r2SCAN+rVV10 predicts that Sn3Se5 [Pm] has a mean atomic volume of 27 Å^3/atom.

r²SCAN predicts that Sn3TlY12 [P4/mmm] has a mean atomic volume of 28 Å^3/atom.

Experimentally, Te (P3121) at ambient pressure has a volume of 33.99 Å³/atom (diffraction). HSE06 predicts that tellurium [R-3] (at 1.5 GPa) has a mean atomic volume of 34 Å^3/atom.

PBEsol gives Au2AgCsSe2 [P-1] a mean atomic volume of 31 Å^3/atom.

r²SCAN predicts that CuLaCaSi3 [Fmmm] has a mean atomic volume of 21 Å^3/atom.

r²SCAN gives Rh7IrPt4 [P-3m1] a mean atomic volume of 14 Å^3/atom.

r²SCAN gives GeSiO4 [I41md] a mean atomic volume of 9 Å^3/atom.

r2SCAN+rVV10 predicts that AlSiNSeF2 [Cc] has a mean atomic volume of 15 Å^3/atom.

Measurements on PrNi2Si2 (I4/mmm) find a volume of 15.77 Å³/atom (diffraction). r²SCAN gives PrNi2Si2 [I4/mmm] a mean atomic volume of 16 Å^3/atom.

r2SCAN+rVV10 predicts that Ir5Ta [Cmmm] has a mean atomic volume of 15 Å^3/atom.

r²SCAN gives CaYCuAs2 [P63mc] a mean atomic volume of 22 Å^3/atom.

r²SCAN gives AuSrO2 [C2/m] a mean atomic volume of 16 Å^3/atom.